Computed values

r2SCAN meta-GGA run on HfTi2Ga3 (P-3m1) finished: E_f = -0.3 eV per atom
r2SCAN meta-GGA run on Hf2ZrIn4 (P4/mbm) finished: density ρ = 9.235 g/cm³, average nearest-neighbor distance ⟨dNN⟩ = 3.043 angstrom, lattice parameter a = 10.21 angstrom, length of lattice vector c = 3.129 angstrom, mean bond length at the Hf site for 10-fold coordination = 3.092 angstrom, mean bond length at the Zr site for 10-fold coordination = 3.132 angstrom
r2SCAN meta-GGA run on LiBaAgS2 (Cmme) finished: hull distance = 60 meV atom⁻¹, cohesive energy = 3.90 eV per atom, density ρ = 4.64 g/cm³
r2SCAN+rVV10 run on MgZnGeO4 (Imma) finished: calculated VBM–CBM gap = 3.0 eV
r2SCAN meta-GGA run on Ni2ZrGa (P6_3/mmc) finished: plasma frequency = 4.43 eV, root mean square (RMS) electron velocity on the Fermi surface = 4.12 ×10⁵ m/s, figure of merit ρ0λ = 11.0 ×10⁻¹⁶ Ω m², smallest principal plasma frequency = 3.74 eV, maximum plasma frequency = 4.74 eV, figure of merit ρλ along the optimal transport axis = 9.78 ×10⁻¹⁶ Ω m²
r2SCAN+rVV10 run on Ba3SnS4 (Pm-3m) finished: barium 5p occupation number per atom = 6.0, VBM-referenced center of mass of the occupied Ba 5p partial DOS = -12.30 eV, tin 5s occupation number per atom = 1.9, VBM-referenced center of mass of the occupied Sn 5s partial DOS = -6.09 eV, tin 5p occupation number per atom = 1.7, sulfur 3p occupation number per atom = 5.3
r2SCAN+rVV10 run on NaI (Fm-3m) finished: V/N = 33 A^3/atom [experiment: volume = 33.90 Å³/atom (diffraction)]
r2SCAN meta-GGA run on BiMgVO5 (P2_1/c), (10-1) face, terminated by half a layer of O over half a layer of O, O, BiMg, O, V, 2 O, V, O, BiMg, O, 2 O, 2 O and O, from the bulk band edges finished: VBM depth below vacuum = 7.1 eV